Calculated properties

When the nickel silicide Ni2Si3 (space group #194) is calculated with PBEsol+DMFT, the electronic heat capacity coefficient γ is 3.295 mJ/(mol K²).

When the barium yttrium manganese phosphide BaYMn4P4 (space group #123) (6 GPa) is calculated with PBEsol+DMFT, the electronic heat capacity coefficient γ is 82.55 mJ/(mol K²).

We ran PBEsol+DMFT on the W-Rh-Ga compound WRh2Ga (space group #139) and found that its electronic heat capacity coefficient γ is 7.260 mJ/(mol K²).

We ran PBEsol+DMFT on the Pt-Co-Al compound Pt2CoAl2 (space group #139) and found that its electronic heat capacity coefficient γ is 52.95 mJ/(mol K²).

We ran PBEsol+DMFT on the Co-Ag-Cu-Al compound Co2AgCuAl6 (space group #156) and found that its electronic heat capacity coefficient γ is 10.43 mJ/(mol K²).

When the nickel boride NiB (space group #62) is calculated with PBEsol+DMFT, the electronic heat capacity coefficient γ is 2.036 mJ/(mol K²).

We ran PBEsol+DMFT on the Ta-Rh-Ga compound TaRhGa (space group #62) and found that its electronic heat capacity coefficient γ is 4.794 mJ/(mol K²).

We ran PBEsol+DMFT on Mo2O2IBr3 (space group #1) and found that its electronic heat capacity coefficient γ is 38.056 mJ/(mol K²).

We ran PBEsol+DMFT on the (101) surface of Mg2TiAu3 (space group P4/mmm) (12.1 Å film) and found that its electronic heat capacity coefficient γ is 18.498 mJ/(mol K²).

When the Zr-Nb compound Zr2Nb (space group #63) is calculated with PBEsol+DMFT, the electronic heat capacity coefficient γ is 10.515 mJ/(mol K²).

When the V-Cr-Ir-Fe compound VCrIr3Fe3 (space group #187) is calculated with PBEsol+DMFT, the electronic heat capacity coefficient γ is 53.616 mJ/(mol K²).

When V4AlC2P (space group #187) is calculated with PBEsol+DMFT, the electronic heat capacity coefficient γ is 8.208 mJ/(mol K²).

Experimentally, CoAs (Pnma) has a Sommerfeld coefficient of 6.84 mJ/(mol K²) (from 4.5 to 7 K, from the heat capacity, on a single crystal). We ran PBEsol+DMFT on the cobalt arsenide CoAs (space group #62) and found that its electronic heat capacity coefficient γ is 3.806 mJ/(mol K²).

When Pd2Ni2GeSi (space group P4mm) is calculated with PBEsol+DMFT, the electronic heat capacity coefficient γ is 2.274 mJ/(mol K²).

When Fe6C3N2 (space group #166) (4 GPa) is calculated with PBEsol+DMFT, the electronic heat capacity coefficient γ is 41.15 mJ/(mol K²).

When a (100) slab of terbium titanium silicide TbTiSi (space group #129) (film thickness 4.0 Å) is calculated with PBEsol+DMFT, the electronic heat capacity coefficient γ is 23.718 mJ/(mol K²).